Within HSE, BaCuO2I [Cmcm] is found to have a calculated least direct gap of 1.46 eV and a density of 4.97 g/cm³.
Within HSE, orthorhombic BeSiN2 [Pna21] is found to have a calculated least direct gap of 6.66 eV.
SiIBr<sub>3</sub> [R3m, #160] was studied in HSE, where its calculated least direct gap equals 3.74 eV.
Within r²SCAN+rVV10, Au<sub>3</sub>K<sub>2</sub>RbSb<sub>2</sub> [R-3m, #166] is found to have a calculated least direct gap of 1.18 eV.
Within HSE, BiCs<sub>5</sub>O<sub>5</sub> [P1, #1] is found to have a calculated least direct gap of 2.88 eV.
Within optB86b-vdW, SnNH<sub>2</sub>I [Immm, #71] is found to have a calculated least direct gap of 1.26 eV.
Within r²SCAN, Ca2TcAs2 [Ibam] is found to have a calculated least direct gap of 0.52 eV.
BiMn<sub>2</sub>Na<sub>5</sub>P<sub>2</sub> [Cmcm, #63] was studied in r²SCAN+rVV10, where its calculated least direct gap equals 0.35 eV.
niobium dioxide [P2<sub>1</sub>/c, #14] was studied in HSE, where its calculated least direct gap equals 1.53 eV.
Within HSE, SrCaBr4 [P2/m] is found to have a calculated least direct gap of 5.55 eV.
Within HSE06+D3, Tc<sub>2</sub>BiKO<sub>6</sub> [R3, #146] is found to have a calculated least direct gap of 2.55 eV and a density of 7.38 g/cm³.
Within HSE, NaCoC<sub>2</sub>O<sub>6</sub> [R3, #146] is found to have a calculated least direct gap of 4.20 eV.
Re<sub>3</sub>TlTe<sub>4</sub>Cl<sub>2</sub> [P-1, #2] was studied in HSE, where its calculated least direct gap equals 1.69 eV.
TaMgAcBaO<sub>6</sub> [I-4, #82] was studied in r²SCAN, where its calculated least direct gap equals 4.69 eV.
Ag2InAlTe4 [I-4] was studied in HSE, where its calculated least direct gap equals 1.52 eV.
Tl2CuCoCl6 [Cmc21] was studied in r²SCAN+U, where its calculated least direct gap equals 0.54 eV.
Within HSE, SnInAsO<sub>6</sub> [P312, #149] is found to have a calculated least direct gap of 3.27 eV.
orthorhombic PdSe2 [Pbca] was studied in HSE, where its calculated least direct gap equals 1.24 eV.
Within HSE, defect chalcopyrite Al<sub>2</sub>HgTe<sub>4</sub> is found to have a calculated least direct gap of 1.93 eV, a density of 5.52 g/cm³ and an energy above competing phases of -33 meV/atom. Experimentally, it has a density of 5.81 g/cm³ (defect chalcopyrite, structure assignment marked uncertain).
Au<sub>3</sub>KS<sub>2</sub> [P-3m1, #164] was studied in HSEsol, where its calculated least direct gap equals 2.56 eV, its calculated band gap with spin-orbit coupling equals 1.85 eV, its density equals 7.21 g/cm³ and its energy above competing phases equals 2 meV/atom.
Ta<sub>2</sub>Lu<sub>4</sub>O<sub>11</sub> [P-1, #2] was studied in GGA-PBE, where its calculated least direct gap equals 3.54 eV.
Within HSE, the cesium chromium oxide CsCrO2 [I-42d, no. 122] is found to have a calculated least direct gap of 1.77 eV.
Sr2ZnGe2O7 [P-421m] was studied in r²SCANh, where its calculated least direct gap equals 4.77 eV, its density equals 4.69 g/cm³ and its energy above competing phases equals -20 meV/atom. Experiment gives Sr2ZnGe2O7 (P-421m) a band gap of 4.31 eV (powder, 295 K, diffuse reflectance).
SnBaTeO<sub>6</sub> [P312, #149] was studied in r²SCAN, where its calculated least direct gap equals 3.60 eV.